tantalum vanadium nitride Ta₂VN₃ [P6̄2m] by PBE => DOS within ~0.2 eV of E_F 0.209 states/eV per atom
zinc-blende ZnS [F-43m], -1% uniaxial strain along [111] by GW (G0W0 from PBE) => calculated energy gap 3.3 eV; vs measured: unstrained ZnS (zincblende, F-43m): band gap 3.68 eV (300 K)
LiScS2 [P3m1], neutral Sc-on-Li antisite (4-fold site), 36-atom cell by PBE+D3(BJ) (remark: doubtful: the moment doesn't fit the electron count, so bands are partly filled on this k-mesh) => net μ_spin per cell 1.783 Bohr magnetons, maximum local spin moment 0.416 Bohr magnetons
HfIr3 [Pm-3m], +2.4% biaxial strain in the (001) plane by PBEsol => V/N 15 Å^3/atom; vs measured: unstrained HfIr3 (Pm-3m): volume 15.13 Å³/atom (diffraction)
Ta₃VMo₂Os₂ intermetallic [R3m] by r2SCAN => E_f -0.4 eV/atom
Li₂GeS₃ [Imm2] by r2SCAN => E_f -1.0 eV/atom
sodium lutetium cadmium telluride NaLuCdTe₃ [R3m] by HSE06 => V/N 33 Å^3/atom
3C-SiC [F4̄3m] by HSE06@PBE => calculated widest DOS gap near the Fermi level E_F 2.284 eV, calculated highest occupied to lowest unoccupied eigenvalue gap 2.284 eV; vs measured: band gap 2.39 eV (cubic, 300 K)